MnCr2S4 (#2), on the lattice of MnCr2Se4 / DFT (PBEsol) / highest phonon frequency at q = 0 for the cell used in the calculation 314.1 1/cm / maximum local spin moment 4.160 μ_B [observed: unstrained MnCr2S4 (Fd-3m): ordered moment = 4.7 μB (for Mn, at 4.2 K, by neutron diffraction)]
Au2ZnGeSe4 (I-4) / PET-OMAD-S+D3(BJ) (machine-learned potential) / highest phonon frequency at q = 0 for the cell used in the calculation 255.7 1/cm
NaAlS2 (#15) / DFT (r2SCAN) / highest phonon frequency at q = 0 for the cell used in the calculation 511.0 1/cm
HfNb3Ru2 (#123) / MACE-MPA-0 (machine-learned potential) / highest phonon frequency at q = 0 for the cell used in the calculation 221.9 1/cm / Hf2Ru–Nb2Ru mixing energy (P4/mmm endmembers as reference) 105.7 meV/atom
La2LuScO6 (P21/c) / hybrid DFT (HSE06) / highest phonon frequency at q = 0 for the cell used in the calculation 649.9 1/cm / LaLuO3–LaScO3 mixing energy (Pnma endmembers as reference) 7.117 meV/atom
TiS2 (#8) / r2SCAN+D3(BJ) / highest phonon frequency at q = 0 for the cell used in the calculation 409.4 1/cm
In3GaBi4S4 (#1) / rVV10 / highest phonon frequency at q = 0 for the cell used in the calculation 256.5 1/cm / InBiS–GaBiS mixing energy (C2/m endmembers as reference) 0.921 meV/atom